Computed values

According to r²SCAN+rVV10, rutile-type CaBr₂ has a Br NQCC (absolute value) of 79.7 MHz and a highest Br NQR frequency of 41.3 MHz. In the lab, CaBr2 (Pnnm) shows a quadrupole coupling of 75.1 MHz (for Br, for ⁷⁹Br, by solid-state NMR).